Crystal & Symmetry & System & Functional & Remark & Calculated band gap [eV] & experiment \\
\hline
Li$_2$MgO$_2$ & #164 & - & DFT (LDA) & - & 5.28 & - \\
TiNaF$_4$ & #65 & - & DFT (r2SCAN) & - & 1.30 & - \\
Cd2ZnHgSe2Te2 & Pm & 1 + 1 superlattice & RPBE+D3 & doubtful: the gap is so narrow that the bands may be crossed or inverted & 0.14 & - \\
Pd5AlI2 & - & sheet, +1.5% uniaxial strain in its plane, at right angles to a shortest lattice vector & DFT (r2SCAN) & - & 0.00 & - \\
SrCd4O5 & I4/m & - & hybrid DFT (HSE06) & - & 1.65 & - \\
VNa$_2$IO$_7$ & #2 & - & r2SCAN+U & - & 1.98 & - \\
MnO$_4$Se & #11 & - & DFT (r2SCAN) & - & 0.88 & - \\
ZnSe$_2$C$_2$N$_2$ & #82 & - & hybrid DFT (HSE06) & - & 4.67 & - \\
LiLaSe₂ & I4₁/amd, no. 141 & - & hybrid DFT (HSE06) & - & 2.46 & - \\
beta-Ga2O3 & C2/m & - & GW (G0W0 from r2SCAN) & - & 4.91 & band gap 4.9 eV (monoclinic) \\
ordered GeS$_{0.5}$Se$_{0.5}$ & #26 & - & DFT (r2SCAN) & - & 1.33 & GeS0.5Se0.5 (alloy, Pnma): band gap 1.28 eV (optical absorption) \\
zinc-blende CdSe & - & - & GW (G0W0 from PBE) & - & 1.27 & band gap 1.71 eV (zinc blende) \\